First-principles data

crystal  space group  system  functional  remark  result  observed
La2PtCuC  P4/mmm, tetragonal  -  HSE06 hybrid DFT  without LO-TO splitting  highest optical phonon frequency at Γ 821 cm-1  -
Zr4NSe5  C2/m, monoclinic  -  r2SCAN meta-GGA  -  ε2^inter(3 eV) 7.4; ε2^inter(5 eV) 8.9  -
CuCdGaS3  Cm  electrons  HSE06 with spin–orbit coupling  -  S at carrier concentration 1e+18 cm⁻³ and T = 900 K -422 uV/K; S at carrier concentration 1e+19 cm⁻³ and T = 900 K -232 uV/K; S at carrier concentration 1e+20 cm⁻³ and T = 900 K -88 uV/K  -
MgS(100) (Fm-3m)/InP(100) (F-43m) junction  -  -  r2SCAN+rVV10  -  ideal work of separation (W_sep) 0.447 J/m^2; shortest interatomic distance across the interface 2.68 Å; interfacial dipole energy -0.701 eV  -
SrPdGa2Si  C2, monoclinic  -  r2SCAN+SOC  -  DOS near EF (about ±0.4 eV) 0.314 states/eV per atom  -
Mg2Cd2S3Se  Cm  (010) surface, 8.2 Å film  PBEsol+D3(BJ)  -  theoretical lowest direct bandgap 2.250 eV  -
BiScO3  R3c  -  Boltzmann equation in r2SCAN  -  fraction of the phonon thermal conductivity carried by interband tunneling at room temperature (r2SCAN BTE) 14.92 %; max/min LTC anisotropy at room temperature (DFT-r2SCAN + BTE) 1.07; smallest principal value of the lattice thermal conductivity tensor at room temperature from the Boltzmann transport equation with r²SCAN 3.28 W m⁻¹ K⁻¹; mean ratio of phonon line width to phonon frequency at room temperature (DFT-BTE, r2SCAN) 4.48 %; average lattice thermal conductivity at room temperature (r2SCAN) 3.36 W m⁻¹ K⁻¹  -
Bi3NbO7  P-1, triclinic  -  r2SCAN meta-GGA  -  occupation n_6s per Bi atom 1.7; occupied Bi 6s band center relative to the valence band maximum -8.22 eV; occupation n_6p per Bi atom 1.3; occupied Bi 6p band center relative to the valence band maximum -3.79 eV; occupation n_4d per Nb atom 2.5; occupied Nb 4d band center relative to the valence band maximum -3.98 eV  -
P4/mmm MnPt(110) on Im-3m W(110)  -  -  r2SCAN+rVV10  -  ideal work of separation (W_sep) 4.57 J/m^2; shortest interatomic distance across the interface 2.58 Å; work function difference (film minus the substrate) -0.366 eV  -
Au2O3(010) (Fdd2)/TcP3(100) (Pnma) junction  -  -  r2SCAN+rVV10 with HSE06 band edges  -  valence band offset (film relative to the substrate) -0.752 eV; conduction band offset (film relative to the substrate) 0.799 eV  -
Ni3S2(10-11) (R32)/TbN(100) (Fm-3m) Schottky contact  -  -  r2SCAN+rVV10 with HSE06 band edges  this method failed a lab check: a barrier's change between two metals on one substrate; 4f levels left out  φBn 0.266 eV; φBp 0.463 eV  -
DyMg  Pm-3m, cubic  -  r2SCAN meta-GGA  -  nearest-neighbour Dy–Mg distance 3.28 Å  -
LiIn2GaAs2Se2  P-4m2, tetragonal  (114) slab  r2SCAN+rVV10  -  surface energy 0.64 J/m^2  -
chalcopyrite-type CuPN2  -  -1.6% uniaxial deformation along [001]  HSE06 hybrid DFT  -  V/N 9.5 Å³ per atom  -
thortveitite (Sc2Si2O7)  C2/m, monoclinic  -  r2SCAN shifted to the HSE06 gap  -  energy at which direct absorption first reaches 1 per micrometre 6.69 eV; theoretical offset of the absorption onset above the band gap 0.31 eV; energy at which direct absorption first reaches 10 per micrometre 7.07 eV; coefficient of direct absorption for 589 nm light 0.00 per μm; ideal PCE at 0.5 μm absorber thickness (direct transitions only) 0.0 %  -
L12 MnNi3  -  +2% uniaxial deformation along [110]  r2SCAN meta-GGA  -  lowest Γ-point phonon frequency excluding acoustic modes (imaginary reported as negative) 204.0 cm-1  -
B-type Sc2O3  -  -  r2SCAN meta-GGA  -  theoretical minimum direct band gap 4.31 eV  Sc2O3 (Ia-3): band gap 5.9 eV (single crystal)
Rb2CdGeSe4  C2, monoclinic  -  SevenNet-0+D3(BJ) (machine-learned potential)  doubtful: it relaxed to a cell whose proportions differ from the given one's by over 8%  ΔHf -0.78 eV atom⁻¹  -
Hf3VCo4  P4/mmm, tetragonal  -  r2SCAN-L  -  theoretical band gap Eg 0.00 eV  -
B0.625Ga0.375N  P63/mmc  random alloy  r2SCAN+rVV10  The cell didn't keep the structure that is given, since its atoms moved up to 1.1 Å from their sites, so its values are those of a distorted form  V/N 10.2 Å³ per atom  -
NbWMo6  P4/mmm, tetragonal  -  r2SCAN meta-GGA  -  bulk modulus 265 GPa  -
RuSb2(010) (Pnnm)/ScNiSb(110) (F-43m) junction  -  -  r2SCAN+rVV10 with HSE06 band edges  -  valence band offset (film relative to the substrate) -0.60 eV; conduction band offset (film relative to the substrate) -0.43 eV  -
Zn2SiO4-II  -  pressurized to 2.5 GPa  GLLB-SC  -  theoretical band gap Eg 5.30 eV  Zn2SiO4 (willemite, R-3) at ambient pressure: band gap 5.4 eV
TlInMnSnI6  R3  -  DFT-LDA  -  electron effective mass m* 0.67 m_e  -
KPbF3  Pm-3m, cubic  -  HSE06 hybrid DFT  -  theoretical band gap Eg 3.58 eV  -
CdAs2  I4_122, tetragonal  under biaxial strain of -3% in the (110) plane  r2SCAN meta-GGA  without LO-TO splitting  highest optical phonon frequency at Γ 263 cm-1  -
Mn4BBi2  I4/mcm, tetragonal  -  r2SCAN meta-GGA  -  theoretical band gap Eg 0.00 eV  -
K2Sn2S5  C2/c, monoclinic  -  r2SCAN and r2SCAN+rVV10  -  static dielectric constant 10.3  -
theta-TaN  P-6m2, hexagonal  Ta 4f, reference: tantalum, in space group 229  r2SCAN meta-GGA  -  Fermi-referenced EB 23.53 eV; core-level ΔEb 1.93 eV; core-level shift in the initial-state approximation 1.41 eV; screening contribution to ΔEB 0.53 eV  -
La2Pd6Si  P-3m1, trigonal  -  r2SCAN meta-GGA  -  ε2^inter(0.5 eV) 44; ε2^inter(0.75 eV) 30; ε2^inter(1 eV) 18; ε2^inter(1.25 eV) 18; ε2^inter(1.5 eV) 18; ε2^inter(2 eV) 20  -
LaNi2GeP  I4mm, tetragonal  -  r2SCAN meta-GGA  metallic, and in good metals electrons carry most of the heat  B/G 1.78; speed of sound (longitudinal) 5.30 km/s; transverse acoustic velocity 3.01 km/s; average elastic wave velocity vm 3.34 km/s; θ_Debye 392 K; κ_min 0.98 W m⁻¹ K⁻¹  LaNi2GeP (alloy, I4/mmm): Debye temperature 369 K (calorimetric, T^3 term of heat capacity)
ordered Cs0.5Rb0.5NaS  P4mm, tetragonal  -  SG4  -  elastic tensor component C13 17.14 GPa; elastic tensor component C33 32.52 GPa; elastic tensor component C44 9.93 GPa; Voigt-Reuss-Hill Poisson ratio ν_VRH 0.280; longitudinal sound speed in the polycrystalline material 3.436 km/s; polycrystalline transverse sound velocity 1.901 km/s  -